First-principles data

Ge1 Mg1 P2 (No. 115) by r2SCAN with independent particles and r2SCAN's gap, where absorption reaches 1 per μm (remark: by direct transitions alone, 0.30 eV above the indirect gap) => photon energy at which absorption reaches 1 per μm 0.87 eV
Ca1 I2 (No. 58) by PET-OMAD-S (machine-learned potential) (remark: without LO-TO splitting) => top optical phonon 185 cm⁻¹
Ba2 La1 O6 V1 (No. 36) by DFT-r2SCAN => net moment 0.00 μB per atom
Fe3 Ir4 Si1 (No. 164) by DFT-r2SCAN => calculated band gap 0.00 eV
Ho3 In2 (No. 140), no spin by DFT-r2SCAN => energy of formation -0.56 eV per atom
Rb1 Sb2 Zn2 (No. 139) by DFT-r2SCAN => volume 29.0 Å³ per atom
4H-SiC with aluminum doping of 10^20.2 cm⁻³ for a growth temperature of 2100 °C and an anion share of 1 by r2SCAN (remark: in holes, at the solubility limit) => log10 of the doping limit per cm³ 20.57
Br2 Cs1 Ge1 I1 (No. 123) by r2SCAN+rVV10 => calculated band gap 0.39 eV
ordered LiBr0.25Cl0.75 (No. 221) by LAK => volume 17.8 Å³ per atom
CuAgI2 (P-4m2) by PET-OMAD-S (machine-learned potential) => volume 29.9 Å³ per atom
Co2GeO4 (Fd-3m), double counting: following, kelvin: 600 by PBEsol+DMFT at 600 K, paramagnetic => gap of the paramagnet by DMFT 3.0 eV, paramagnet's largest lasting local moment along one axis by DMFT 2.9 μB, largest instantaneous local moment along one axis by DMFT 2.89 μB [experimental value: Co2GeO4 (Fd-3m): band gap 3.16 eV (diffuse reflectance)]
Al1 Dy2 Si2 (No. 71) by DFT-PBEsol => rise of pressure for each kelvin at fixed volume and 300 K by PBEsol 2.92 MPa/K, absolute value of the mean linear thermal expansion at 300 K by PBEsol 10.4 10⁻⁶/K
double perovskite Sr2ScNbO6 (No. 14) by DFT-r2SCAN => density 5.19 g/cm³, energy above competing phases -64 meV/atom, cohesive energy 6.53 eV/atom
Al2PAs (R3m), (11-20) surface, 17.9 Å film by DFT-PBE => surface energy 0.78 J/m²
Bi3 Ir2 Ni1 Zr3 (No. 44) by linear response in r2SCAN => electron-phonon coupling λ in r2SCAN 0.39
gallium-doped germanium grown at 900 °C with a dopant concentration of 10^20.4 cm⁻³ by r2SCAN => log10 of the holes per cm³ 20.40, acceptor level 0.00847 eV, log10 of the solubility per cm³ 20.94
Al2 Be15 C11 Si2 (No. 156) by DFT-r2SCAN => energy of formation -0.25 eV per atom
wurtzite InN, at 1.5 GPa by PET-MAD-S 1.6 (machine-learned potential) => volume 15.4 Å³ per atom [experimental value: InN (P63mc) at ambient pressure: volume 15.39 Å³/atom (diffraction)]
C3 La4 (No. 220) by DFT-HSE06 => calculated band gap 0.72 eV
CsNa2TaO4 (P3121) by DFT-HSE06 => calculated band gap 5.27 eV
Hf1 Se4 Sn1 (No. 12), atomically thin sheet, 2 layers by PET-MAD-S 1.6+D3(BJ) (machine-learned potential) => cleavage energy 0.32 J/m²
As3 K1 Mg4 (No. 123) by DFT-HSE06 => calculated band gap 1.55 eV
body-centered cubic Li by DFT-PBEsol (remark: doubtful) => mean linear thermal expansion coefficient at 300 K 34.64 10⁻⁶/K, mean Grüneisen parameter at 300 K 0.765 [experimental value: linear thermal expansion coefficient 46 10⁻⁶/K (bcc, 300 K), Grüneisen parameter 0.878 (295 K, measured P-V-T equation of state)]
B1 Ga1 P2 (No. 115) by PET-OMAD-S (machine-learned potential) => lowest optical phonon at the zone centre (negative if imaginary) 82.19 cm⁻¹, mean lattice thermal conductivity at 300 K 43.94 W/(m K), lattice thermal conductivity across the c axis at 300 K 51.28 W/(m K), lattice thermal conductivity along the c axis at 300 K 29.23 W/(m K), mean lattice thermal conductivity at 300 K with a single isotope of each element 46.44 W/(m K)
Ba1 K2 Sn1 Te4 (No. 121) by DFT-r2SCAN => energy of formation -1.16 eV per atom
3R-MoSSe, atomically thin sheet, 2 layers by PBE+D3(BJ) => cleavage energy 0.61 J/m²
Ca1 Cu2 Ge2 (No. 139) by r2SCAN, from the optical spectrum => plasma energy of the free electrons 5.99 eV
MgCr3HfN5 (P21/m) by DFT-r2SCAN => density 7.35 g/cm³, energy above competing phases 9 meV/atom, cohesive energy 5.43 eV/atom
Po1 Pt1 Te1 (No. 164) by r2SCAN+rVV10, from the Fermi surface => mean plasma frequency 4.50 eV
cubic ZrC by DFT-r2SCAN => electron-phonon coupling constant λ 0.192, electrons' mean free path at 300 K 21.11 nm
alpha-ThSiO4 by PET-MAD, quasi-harmonic to first order (on a structure that the potential relaxed and DFT didn't) => mean linear thermal expansion at 300 K by a learned potential 2.2 10⁻⁶/K, mean linear thermal expansion from 300 to 1000 K by a learned potential 3.2 10⁻⁶/K, mean Grüneisen parameter at 300 K by a learned potential 0.47, thermal expansion along a at 300 K by a learned potential 0.5 10⁻⁶/K, thermal expansion along b at 300 K by a learned potential 0.5 10⁻⁶/K, thermal expansion along c at 300 K by a learned potential 5.4 10⁻⁶/K [experimental value: linear thermal expansion coefficient 2.5 10⁻⁶/K (zircon structure, 298 to 773 K), linear thermal expansion coefficient 2.5 10⁻⁶/K (in the basal plane, 298 to 773 K, quoted from Subbarao), linear thermal expansion coefficient 5.1 10⁻⁶/K (along c, 298 to 1173 K)]
Ge1 Pt1 U1 (No. 160) by DFT-r2SCAN (remark: the magnetic order is undecided) => net moment 0.67 μB per atom